Computed values

formula  symmetry  case  experiment  theory  remark  result
orthorhombic Er2PbS4  Pnma  -  -  HSE  4f levels left out  calculated minimum vertical gap between the valence and conduction bands 3.20 eV
rhombohedral Ir5Ni2Y2  R-3m  -  -  r²SCAN  -  interband imaginary permittivity ε″ at 3 eV 17; interband imaginary permittivity ε″ at 5 eV 5.6
Al2Se3  Cc  -  -  r2SCAN+rVV10 and r2SCAN  -  Fröhlich coupling constant α for electrons 0.710; electron polaron stabilization energy 28 meV; polaron mass for electrons 0.43 m_e; average longitudinal optical (LO) phonon energy 39 meV
orthorhombic Co4Fe2Si3Ge  Pmm2  -1% strain applied along the [001] axis  -  GGA-PBEsol  -  magnetization M 0.4 μB/atom
cubic Si (111)/orthorhombic YF3 (101) junction  -  -  -  r2SCAN+rVV10 with HSE06 band edges  -  Ev(Si) - Ev(YF3) 7.14 eV; Ec(Si) - Ec(YF3) -2.06 eV
hexagonal FeTiAs  P-62m  -  -  Meep, on r2SCAN  -  polarization extinction ratio (PER) of the wire grid at 248 nm 36.7 dB; TM transmittance of the wire-grid polarizer at 248 nm 43 %
tetragonal Zn2Ni5V  I4/mmm  -  -  r²SCAN  -  shortest Ni–Ni bond length 2.46 Å; nearest-neighbour bond length d(V–Ni) 2.46 Å; nearest-neighbour bond length d(Ni–Zn) 2.51 Å
non-crystalline Sb27In9Se54S10  -  -  -  r2SCAN+rVV10  a learned potential made the glass  volumetric mass density 5.05 g/cm3
monoclinic aluminum niobate  -  for T = 300 K  -  r²SCAN  -  lattice contribution to the thermal conductivity along a within one grain of size 100 nm 5.4 W/m-K; lattice thermal conductivity along the b axis within a single 100 nm grain 9.1 W/m-K; intragrain lattice thermal conductivity along c for a grain size of 100 nm 6.3 W/m-K
SnGe3  P-4m2  -  -  r²SCAN  -  plasma frequency 0.66 eV; root-mean-square Fermi velocity 4.25 ×10⁵ m/s; ρ0λ product 529 ×10⁻¹⁶ Ω m²; minimum plasma energy ħω_p 0.63 eV; maximum plasma energy ħω_p 0.67 eV; resistivity–mean free path product along the best axis 524 ×10⁻¹⁶ Ω m²
hexagonal V2Hf  P6_3/mmc  -  V2Hf (Fd-3m): volume = 16.87 Å³/atom (diffraction)  r²SCAN  -  average volume per atom 17 Å3/atom
hexagonal AgLa3GeTe7  P6_3  -  -  r2SCAN+rVV10  -  mean Ag on-site force constant 70 N/m; mean La on-site force constant 84 N/m; mean Ge on-site force constant 164 N/m; mean Te on-site force constant 89 N/m
rhombohedral Y7H2O7F5  R3  -  -  an estimate of Ce³⁺'s light (r2SCAN+U ΔSCF and a learned potential's force constants)  -  estimated Stokes shift for trivalent cerium 0.31 eV; predicted full width at half maximum of each of the two Ce³⁺ emission sub-bands at room temperature 296 meV
BaSmCuS3  Cmcm  -  -  r²SCAN  -  high-frequency dielectric constant ε∞ 6.11; lattice contribution to the static dielectric constant 8.56; real part of the refractive index 2.47; optical birefringence 0.186; R (below Eg) 0.180; clamped-ion polarisability 21.6 Å³ per formula unit
triclinic V2GaO5  P-1  (01-1) surface plane, outermost layer Ga, subsurface a half layer of O, O and V  -  r²SCAN  -  V magnetic moment (topmost sites, within atomic spheres) 1.19 μB
Ba2ICl3  P-4m2  -  -  HSE  -  calculated energy band gap 5.5 eV
LaYPt2  Amm2  +1.6% biaxial strain in the (001) plane, other dimensions held  -  HSE  -  min. optical phonon freq. at Γ (imag. as negative) 62.08 cm^-1
orthorhombic Zn3Cs2O4  Ibam  for T = 300 K  -  r²SCAN  -  lattice thermal conductivity κL 2.6 W/m-K; monoisotopic lattice thermal conductivity 2.6 W/m-K; phonon thermal conductivity κph in grains of size 100 nm 2.2 W/m-K; lattice thermal diffusivity αL 1.2 mm²/s; isochoric volumetric heat capacity 2.10 MJ/(m³ K); anharmonic linewidth/frequency (heat-capacity-weighted, %) 3.2
HZO  Pc  Sc dopant on a Hf site next to an Y dopant on a Hf site, atomically ordered alloy  -  HSE  the host may rearrange around Sc_Hf–Y_Hf(+2); the host may rearrange around Sc_Hf–Y_Hf(+1)  (+/2+) double donor level above the valence band 0.43 eV; (+/2+) double donor level below the conduction band 5.16 eV
LiNi3Cl8  C2/m  -  -  HSE  -  calculated energy band gap 0.0 eV
monoclinic NbTiYO6  P2_1/c  neutral O vacancy, O-rich chemical potentials  -  r2SCAN+U  -  formation energy E_f 5.9 eV
tetragonal Pd2NiCo  P4/mmm  -  -  r²SCAN  -  nearest-neighbour bond length d(Ni–Pd) 2.62 Å; nearest-neighbour bond length d(Co–Pd) 2.63 Å
Rb2Li2GeO4  P-1  -  -  r²SCAN  -  Fröhlich coupling constant α for electrons 3.32; electron polaron stabilization energy 135 meV; polaron mass for electrons 0.90 m_e; dimensionless Fröhlich hole–phonon coupling constant 11.9; average longitudinal optical (LO) phonon energy 39 meV
orthorhombic strontium indate  Pnma  F dopant on an O site, 4c (0.48, 0.25, 0.28)  -  r2SCAN with HSE06 band edges  further charges may be stable  (0/+) donor level above the valence band 3.44 eV; donor ionization energy (0/+) 0.02 eV
monoclinic Zn2Rb3Cs3O5  Cm  -  -  r2SCAN shifted to the HSE06 gap  -  direct absorption onset at α = 1 μm⁻¹ 3.19 eV; calculated excess of the optical onset over the energy gap 0.15 eV; direct absorption onset at α = 10 μm⁻¹ 4.00 eV; direct absorption coefficient at 589 nm 0.00 per μm; limiting efficiency of a 0.5-micrometre-thick solar cell based on the direct absorption spectrum 2.7 %
orthorhombic Au2BaP4  Fddd  for T = 600 K  -  r²SCAN  -  100 × F_cubic/F_harmonic at classical thermal displacements 26; percentage of the inverse lifetime of heat-carrying phonons due to four-phonon collisions 20; Wigner coherence term as a percentage of total κL 16
orthorhombic Zn5Au6Mg  Immm  -  -  r²SCAN  -  electronic DOS at the Fermi energy 0.22 per eV per atom
tetragonal GaFe6Ge  P4/mmm  -  -  r2SCAN with spin–orbit coupling  -  magnetocrystalline anisotropy coefficient -0.88 MJ/m³; magnetic anisotropy energy (MAE) -0.089 meV per magnetic atom; magnetization due to electron spin 1.81 T
monoclinic Ta3InO9  P2_1/m  -  -  r²SCAN  -  shear modulus 60.8 GPa; elastic modulus (E) 157 GPa; Poisson ratio 0.29; crystal density 8.49 g/cm3; bulk modulus 122 GPa; A^U 4.9
monoclinic Al2In3Sb3As2  Cm  -  -  GGA-PBEsol  doubtful: the gap is so narrow that the bands may be crossed or inverted  calculated minimum direct band gap 0.074 eV
triclinic N3O16Zr4P2HF10  P1  -  -  r²SCAN  -  average volume per atom 19 Å3/atom
ZB indium phosphide  -  -  shear modulus = 34.3 GPa (isotropic average of measured elastic constants), Young's modulus = 86 GPa, Poisson's ratio = 0.369 (zincblende, 300 K, stress and strain within {111} plane; derived from measured elastic constants, ultrasonic wave velocity), density = 4.8 g/cm³ (zincblende), bulk modulus = 71 GPa (from measured elastic constants)  r2SCAN+rVV10  -  shear modulus 33.9 GPa; elastic modulus (E) 87.7 GPa; Poisson ratio 0.29; crystal density 4.75 g/cm3; bulk modulus 70.7 GPa; A^U 0.70